First-principles data

compound & symmetry & expt. & theory & remark & result \\
\hline
orthorhombic V$_6$CrGe & Amm2 & - & r²SCAN & - & energy above hull 66 meV/atom; cohesive energy 4.56 eV/atom; states at Fermi level 1.01 per eV per atom; unenhanced Sommerfeld coefficient 18.96 mJ/(mol K²); density 6.87 g/cm³ \\
tetragonal MnNiPt$_6$ & P4/mmm & - & r²SCAN & - & energy above hull 15 meV/atom; cohesive energy 5.54 eV/atom; states at Fermi level 0.91 per eV per atom; unenhanced Sommerfeld coefficient 17.04 mJ/(mol K²); density 18.21 g/cm³; formation energy with spin-orbit coupling -0.278 eV/atom \\
LiEu2AlSi2 & Ibam & - & r²SCAN & - & energy above hull 0.0 meV/atom; cohesive energy 3.68 eV/atom; states at Fermi level 0.46 per eV per atom; unenhanced Sommerfeld coefficient 6.48 mJ/(mol K²); density 4.94 g/cm³ \\
cubic Ba$_2$Ca$_6$Ir & Fm$\bar{3}$m & - & r²SCAN & - & energy above hull 19 meV/atom; cohesive energy 2.77 eV/atom; states at Fermi level 0.77 per eV per atom; unenhanced Sommerfeld coefficient 16.29 mJ/(mol K²); density 3.01 g/cm³; formation energy with spin-orbit coupling -0.127 eV/atom \\
monoclinic Pd$_3$InAl & P2$_1$/m & - & r²SCAN & - & energy above hull 102 meV/atom; cohesive energy 4.29 eV/atom; states at Fermi level 0.30 per eV per atom; unenhanced Sommerfeld coefficient 3.60 mJ/(mol K²); density 9.33 g/cm³ \\
tetragonal MnNi$_5$Ge & P4/mmm & - & r²SCAN & - & energy above hull 115 meV/atom; cohesive energy 4.46 eV/atom; states at Fermi level 0.69 per eV per atom; unenhanced Sommerfeld coefficient 11.41 mJ/(mol K²); density 8.31 g/cm³ \\
monoclinic LaEuAu$_2$ & P2$_1$/m & - & r²SCAN & - & energy above hull 3 meV/atom; cohesive energy 4.12 eV/atom; states at Fermi level 0.80 per eV per atom; unenhanced Sommerfeld coefficient 7.52 mJ/(mol K²); density 10.39 g/cm³; formation energy with spin-orbit coupling -0.902 eV/atom \\
tetragonal Zr$_2$Cu$_3$ & P4/nmm & Zr2Cu3 (amorphous): Sommerfeld coefficient = 3.4 ×10⁻⁴ k_B/K per atom (specific heat) & r²SCAN & - & energy above hull 59 meV/atom; cohesive energy 4.74 eV/atom; states at Fermi level 0.34 per eV per atom; unenhanced Sommerfeld coefficient 3.95 mJ/(mol K²); density 7.69 g/cm³ \\
monoclinic Pd$_3$Ag$_2$Au & P2$_1$/m & - & r²SCAN & - & energy above hull 8 meV/atom; cohesive energy 3.66 eV/atom; states at Fermi level 0.52 per eV per atom; unenhanced Sommerfeld coefficient 7.38 mJ/(mol K²); density 12.62 g/cm³; formation energy with spin-orbit coupling -0.089 eV/atom \\
Hf2Mn2Ga & P4/mbm & - & r²SCAN & - & energy above hull 184 meV/atom; cohesive energy 4.58 eV/atom; states at Fermi level 0.61 per eV per atom; unenhanced Sommerfeld coefficient 7.20 mJ/(mol K²); density 10.36 g/cm³; formation energy with spin-orbit coupling -0.176 eV/atom \\
rhombohedral LuThS$_2$ & R$\bar{3}$m & - & r²SCAN & - & energy above hull 3 meV/atom; cohesive energy 6.10 eV/atom; states at Fermi level 0.49 per eV per atom; unenhanced Sommerfeld coefficient 4.64 mJ/(mol K²); density 9.12 g/cm³; formation energy with spin-orbit coupling -2.048 eV/atom \\
cubic CrMnFeSi & F$\bar{4}$3m & - & r²SCAN & - & energy above hull 177 meV/atom; cohesive energy 4.10 eV/atom; states at Fermi level 0.90 per eV per atom; unenhanced Sommerfeld coefficient 8.52 mJ/(mol K²); density 7.34 g/cm³ \\
tetragonal WPt$_{12}$Sn$_3$ & P4/mmm & - & r²SCAN & - & energy above hull 50 meV/atom; cohesive energy 5.69 eV/atom; states at Fermi level 0.39 per eV per atom; unenhanced Sommerfeld coefficient 14.9 mJ/(mol K²); density 18.57 g/cm³ \\
orthorhombic CuGa & Pnma & - & r²SCAN & - & energy above hull 66 meV/atom; cohesive energy 3.42 eV/atom; states at Fermi level 0.22 per eV per atom; unenhanced Sommerfeld coefficient 1.02 mJ/(mol K²); density 7.89 g/cm³ \\
monoclinic SbP$_2$ & C2/m & - & r2SCAN+rVV10 & - & energy above hull 101 meV/atom; cohesive energy 3.20 eV/atom; states at Fermi level 0.11 per eV per atom; unenhanced Sommerfeld coefficient 0.78 mJ/(mol K²); density 4.25 g/cm³; formation energy with spin-orbit coupling 0.104 eV/atom \\
orthorhombic Ag$_2$MgTeSe$_4$ & Imma & - & r²SCAN & - & energy above hull 45 meV/atom; cohesive energy 2.86 eV/atom; states at Fermi level 0.15 per eV per atom; unenhanced Sommerfeld coefficient 2.72 mJ/(mol K²); density 6.33 g/cm³; formation energy with spin-orbit coupling -0.380 eV/atom \\
cubic HfNi$_4$Pd & F$\bar{4}$3m & - & r²SCAN & - & energy above hull 0.0 meV/atom; cohesive energy 5.28 eV/atom; states at Fermi level 0.79 per eV per atom; unenhanced Sommerfeld coefficient 11.16 mJ/(mol K²); density 11.43 g/cm³; formation energy with spin-orbit coupling -0.434 eV/atom \\
CeRuSiH & P4/nmm & Sommerfeld coefficient = 26 mJ/(mol K²) (from the specific heat) & r²SCAN & - & energy above hull 15 meV/atom; cohesive energy 5.15 eV/atom; states at Fermi level 0.50 per eV per atom; unenhanced Sommerfeld coefficient 4.68 mJ/(mol K²); density 6.93 g/cm³ \\
tetragonal ordered ScIn$_{0.2}$Al$_{0.8}$ & P4/mmm & - & r²SCAN & - & energy above hull 20 meV/atom; cohesive energy 4.16 eV/atom; states at Fermi level 0.39 per eV per atom; unenhanced Sommerfeld coefficient 1.86 mJ/(mol K²); density 3.76 g/cm³ \\
orthorhombic Sc$_2$MgCo$_2$ & Immm & - & r²SCAN & - & energy above hull 137 meV/atom; cohesive energy 3.94 eV/atom; states at Fermi level 0.48 per eV per atom; unenhanced Sommerfeld coefficient 5.70 mJ/(mol K²); density 4.54 g/cm³ \\
cubic ScZr$_3$O & Pm$\bar{3}$m & - & r²SCAN & - & energy above hull 147 meV/atom; cohesive energy 5.94 eV/atom; states at Fermi level 1.02 per eV per atom; unenhanced Sommerfeld coefficient 12.05 mJ/(mol K²); density 5.90 g/cm³ \\
orthorhombic LaInAl & Pnma & - & r²SCAN & - & energy above hull 38 meV/atom; cohesive energy 3.88 eV/atom; states at Fermi level 0.46 per eV per atom; unenhanced Sommerfeld coefficient 3.24 mJ/(mol K²); density 5.94 g/cm³ \\
ZrPd9Bi2 & P4/mmm & - & r²SCAN & - & energy above hull 22 meV/atom; cohesive energy 4.35 eV/atom; states at Fermi level 0.63 per eV per atom; unenhanced Sommerfeld coefficient 17.9 mJ/(mol K²); density 12.06 g/cm³; formation energy with spin-orbit coupling -0.391 eV/atom \\
orthorhombic MgNi$_{14}$Ir & Amm2 & - & r²SCAN & - & energy above hull 71 meV/atom; cohesive energy 4.61 eV/atom; states at Fermi level 1.11 per eV per atom; unenhanced Sommerfeld coefficient 42.1 mJ/(mol K²); density 9.70 g/cm³; formation energy with spin-orbit coupling 0.016 eV/atom \\
hexagonal ScZnSn & P6$_3$/mmc & - & r²SCAN & - & energy above hull 52 meV/atom; cohesive energy 3.38 eV/atom; states at Fermi level 0.44 per eV per atom; unenhanced Sommerfeld coefficient 3.12 mJ/(mol K²); density 6.40 g/cm³; formation energy with spin-orbit coupling -0.456 eV/atom \\
tetragonal Ru$_2$CrGe & P4/mmm & - & r²SCAN & - & energy above hull 105 meV/atom; cohesive energy 5.19 eV/atom; states at Fermi level 0.28 per eV per atom; unenhanced Sommerfeld coefficient 2.68 mJ/(mol K²); density 10.13 g/cm³ \\
cubic Y$_7$S$_8$ & Fm$\bar{3}$m & - & r²SCAN & - & energy above hull 0.0 meV/atom; cohesive energy 5.84 eV/atom; states at Fermi level 0.32 per eV per atom; unenhanced Sommerfeld coefficient 11.2 mJ/(mol K²); density 4.35 g/cm³ \\
orthorhombic LaRhGa$_4$ & Pmma & - & r²SCAN & - & energy above hull 60 meV/atom; cohesive energy 4.13 eV/atom; states at Fermi level 0.26 per eV per atom; unenhanced Sommerfeld coefficient 3.60 mJ/(mol K²); density 7.62 g/cm³ \\
Sr2Au3Al & Pmm2 & - & r²SCAN & - & energy above hull 46 meV/atom; cohesive energy 3.64 eV/atom; states at Fermi level 0.58 per eV per atom; unenhanced Sommerfeld coefficient 8.22 mJ/(mol K²); density 8.59 g/cm³; formation energy with spin-orbit coupling -0.740 eV/atom \\
monoclinic Sr$_3$Cu$_2$Sn$_4$ & C2/m & - & r²SCAN & - & energy above hull 21 meV/atom; cohesive energy 3.45 eV/atom; states at Fermi level 0.46 per eV per atom; unenhanced Sommerfeld coefficient 9.81 mJ/(mol K²); density 5.53 g/cm³; formation energy with spin-orbit coupling -0.542 eV/atom \\
orthorhombic Y$_8$Si$_{11}$ & Imm2 & - & r²SCAN & - & energy above hull 4 meV/atom; cohesive energy 5.22 eV/atom; states at Fermi level 0.38 per eV per atom; unenhanced Sommerfeld coefficient 17.1 mJ/(mol K²); density 4.35 g/cm³ \\
PrIrGe2 & Immm & - & r²SCAN & 4f levels left out & energy above hull 5 meV/atom; states at Fermi level 0.36 per eV per atom; unenhanced Sommerfeld coefficient 3.36 mJ/(mol K²); density 9.88 g/cm³; formation energy with spin-orbit coupling -0.849 eV/atom \\